1. monoclinic Fe<sub>2</sub>TiO<sub>5</sub> (iron(III) titanate) [Cc, monoclinic]: r2SCAN+rVV10 volume 10.3 Å³/atom [expt.: Fe2TiO5 (C2/c): volume = 10.43 Å³/atom (diffraction)]
2. tetragonal HfTa<sub>3</sub>C<sub>4</sub> [P4/mmm, tetragonal]: DFT (PBEsol) formation energy per atom -0.77 eV/atom
3. hexagonal Zr<sub>2</sub>N<sub>2</sub>Se [P6<sub>3</sub>/mmc, hexagonal]: DD-r2SCANH with spin-orbit coupling E<sub>g</sub>^dir − E<sub>g</sub> (DD-r2SCANH) 1.30 eV
4. orthorhombic LiLaTe<sub>2</sub> [Pnma, orthorhombic]: DFT (PBE) formation energy per atom -1.38 eV/atom
5. CsFe2AuO5 [Pmma]: r2SCAN+U volumetric mass density 5.68 g/cc, energy above the lowest-energy combination of other phases 115 meV atom⁻¹
6. kotulskite (PdTe) [P63/mmc], at 1 GPa: rev-vdW-DF2 volume 22.1 Å³/atom [expt.: PdTe (P63/mmc) at ambient pressure: volume = 21.17 Å³/atom (diffraction)]
7. triclinic CdReCO<sub>6</sub> [P-1, triclinic]: r2SCAN meta-GGA computed smallest direct band-gap energy E<sub>g</sub>,dir 3.56 eV
8. orthorhombic CsBaZrF<sub>7</sub> [Cmcm, orthorhombic]: HSE06 hybrid DFT computed smallest direct band-gap energy E<sub>g</sub>,dir 8.25 eV